First-principles data

HSE06+D3(BJ) predicts that substitutional Hf on the Sb site (3-fold site) in stibnite Sb2S3 (1 in every 16 substituted) has a theoretical widest gap near the Fermi level of 1.482 eV and a theoretical gap between filled and empty levels of 0.000 eV. Measurements on undoped Sb2S3 (Pnma) find a band gap of 1.7 eV (0 K). r2SCAN predicts that rhombohedral Rb2GeTe3O12 (R-3m, no. 166) has a mean electron mass of 0.30 m_e. r2SCAN predicts that monoclinic Ag2ZnGa3 (C2/m, no. 12) has a width of hyperbolic range of 0.00 eV and a mean interband ε2 from 800 to 2500 nm of 58. r²SCAN+U gives Pb3Cr2(PO4)4 (P21/c) a largest spin moment within a sphere of 2.43 μB, a mean spin splitting in the top 1 eV of filled states of 0.013 eV, a mean spin splitting in the bottom 1 eV of empty states of 0.019 eV and a best other order less best altermagnet of 0.0 meV per magnetic atom. r2SCAN gives tetragonal VPO5 (P4/nmm, no. 129) (initial space group P4/nmm) a volume of 11.6 Å³/atom. As measured, VPO5 (Pnma) has a volume of 11.87 Å³/atom (diffraction). LDA gives orthorhombic Ba4SeTe3 (Cmmm, no. 65) (under biaxial strain of -1.6% in the (001) plane) a theoretical band gap of 1.47 eV. r²SCAN+rVV10 predicts that aluminum phosphide (110) with an iridium oxide (100) overlayer (remark: this method failed a lab check: work of separation) has a work of separation of 2.96 J/m². r²SCAN+U predicts that huntite-type CeSc3(BO3)4 has a highest mode slope of 5.3 cm-1/GPa, a highest mode Gruneisen parameter of 0.63, a least Gruneisen parameter of modes from 50 cm-1 of -1.9 and a bulk modulus of 154 GPa. r2SCAN predicts that cubic Co23B6 (Fm-3m, no. 225) has a density of 8.45 g/cm³, an energy above competing phases of 34 meV/atom, a cohesive energy of 5.11 eV/atom and a states at Fermi level of 0.78 per eV per atom. r2SCAN predicts that orthorhombic Sc2Ni2Pb(041) (Cmmm, no. 65) (nonmagnetic calculation) has a surface energy of 1.24 J/m2. r2SCAN predicts that orthorhombic Ba2RhPdSn4 (Amm2, no. 38) (under biaxial strain of -1.5% in the (100) plane) has an energy relative to the unstrained cell of 2.878 meV/atom and a mean in-plane stress, positive in tension of -1.143 GPa. r²SCAN+rVV10 gives P42/mnm MgF2(101) on Fdd2 PdF4(010) a shortest distance across of 1.93 Å. r²SCAN with spin–orbit coupling gives monoclinic Hg3TeS2 (Cc, no. 9) (remark: The undoped crystal's own electrons and holes change the coefficient by 10 μV/K or more up to 10¹⁹ per cm³ at 300 K, up to 10²⁰ at 600 K and up to 10²⁰ at 900 K, and the second set's often at heavier doping and lower temperature too. Those values, of which some even have their sign reversed, hang on the gap, and on giving electrons and holes the same relaxation time. r2SCAN usually makes a gap too narrow) a undoped conductivity over relaxation time (300 K) of 0.72 ×10¹⁸ per Ω m s, a undoped conductivity over relaxation time (600 K) of 2.0 ×10¹⁸ per Ω m s and a undoped conductivity over relaxation time (900 K) of 3.6 ×10¹⁸ per Ω m s. r2SCAN gives monoclinic FeSi2 (C2/m, no. 12) a theoretical band gap of 0.00 eV. In the lab, FeSi2 (beta (orthorhombic), Cmce) shows a band gap of 0.81 eV (single crystal, 4 K, optical transmission). r²SCAN+rVV10 with HSE06 band edges gives substitutional I on the Te site in pyrite-type MgTe2 (under the most favorable growth conditions for the defect) a formation energy with Fermi level at valence band top (charge +1) of 0.77 eV, a formation energy with Fermi level at valence band top (charge 0) of 1.25 eV and a formation energy with Fermi level at valence band top (charge -1) of 2.41 eV. HSE06 with spin–orbit coupling gives electrons in monoclinic Mg2Si2As3P (C2, no. 5) a highest power factor over relaxation time (with a coefficient of at least 100 microvolt per K, 300 K) of 2.4 ×10¹⁰ W/(m K² s), a highest power factor over relaxation time (with a coefficient of at least 100 microvolt per K, 600 K) of 14 ×10¹⁰ W/(m K² s) and a highest power factor over relaxation time (with a coefficient of at least 100 microvolt per K, 900 K) of 39 ×10¹⁰ W/(m K² s). r2SCAN gives Pd4Cu5Si (P-1) a field gradient Vzz (Si) of 4.25 ×10²¹ V/m² and a field gradient's asymmetry (Si) of 0.22. r2SCAN predicts that monoclinic Sr2Ga2Sn3 (C2/m, no. 12) has a resistivity times mean free path along worst axis of 59.7 ×10⁻¹⁶ Ω m². r2SCAN gives hexagonal AgAuIn2O4 (P-6m2, no. 187) a rms displacement at 298 K (Ag, c) of 0.078 Å, a rms displacement at 298 K (Ag, perpendicular to c) of 0.140 Å, a rms displacement at 298 K (Au, c) of 0.077 Å, a rms displacement at 298 K (Au, perpendicular to c) of 0.103 Å, a rms displacement at 298 K (In, c) of 0.097 Å and a rms displacement at 298 K (In, perpendicular to c) of 0.068 Å. r2SCAN gives monoclinic K(H2SO4)(HSO4) (P21/c, no. 14) a nearest neighbours (H–O) of 0.99 Å, a nearest neighbours (S–O) of 1.43 Å and a nearest neighbours (K–O) of 2.79 Å. revPBE gives CsCu2I3 (Cmcm) a volume of 41.9 Å³/atom. Experimentally, it has a volume of 34.94 Å³/atom (diffraction). r2SCAN predicts that Zr2In3 (P4/m) has a permittivity at 633 nm (ε1) of 4.5 and a permittivity at 633 nm (ε2) of 21. PBEsol gives tetragonal TaWCo8Cu2 (P-4m2, no. 115) (superlattice period 1 + 1) a density of states within about 0.4 eV of the Fermi level of 1.418 states/eV per atom. r²SCAN+rVV10 gives Cu2MgSiS4(010) with a Ba3P4(010) overlayer a work of separation of 0.642 J/m², a shortest distance across of 2.22 Å and an interface dipole of -1.15 eV. r2SCAN gives monoclinic ScSe2 (C2/m, no. 12) a highest mode slope of 2.1 cm-1/GPa, a highest mode Gruneisen parameter of 0.32, a least Gruneisen parameter of modes from 50 cm-1 of -0.3 and a bulk modulus of 41 GPa. HSE06+BSE predicts that monoclinic HgCN2 (P21/c, no. 14) has a binding energy of the lowest direct exciton of 0.508 eV and a refractive index at 589 nm with excitons of 2.333. r2SCAN predicts that trigonal V3Mn8Ga (P3m1, no. 156) has a net moment of 0.22 μB/atom. PET-OMat-S (machine-learned potential) gives trigonal CoPdNi4 (P3m1, no. 156) a lowest optical phonon at the zone centre (negative if imaginary) of 64.07 cm⁻¹. r²SCAN with HSE06 band edges predicts that substitutional Be on the Al site in orthorhombic Li3AlF6 (remark: further charges may be stable) has an emission width at 300 K (electron capture at charge 0) of 0.94 eV. r2SCAN gives orthorhombic Sc2Mg3Ni2 (Cmmm, no. 65) a plasma frequency of 4.33 eV, a rms Fermi velocity of 5.28 ×10⁵ m/s, a resistivity times mean free path of 14.8 ×10⁻¹⁶ Ω m², a lowest plasma frequency of 3.81 eV, a highest plasma frequency of 4.79 eV and a resistivity times mean free path along best axis of 13.0 ×10⁻¹⁶ Ω m². r2SCAN predicts that triclinic Ba2Al3O6F (P-1, no. 2) has an electrons per atom (filled shells, Ba 5p) of 5.9, a band centre from the valence band top (filled shells, Ba 5p) of -9.94 eV, an electrons per atom (filled shells, Al 3p) of 0.7, a band centre from the valence band top (filled shells, Al 3p) of -2.69 eV, an electrons per atom (filled shells, O 2p) of 5.3 and a band centre from the valence band top (filled shells, O 2p) of -1.67 eV. r²SCAN+U gives rhombohedral Ra4AcMn3O12 (R-3m, no. 166) a magnetisation of 0.30 T and a spin polarisation at Fermi level of 91 %.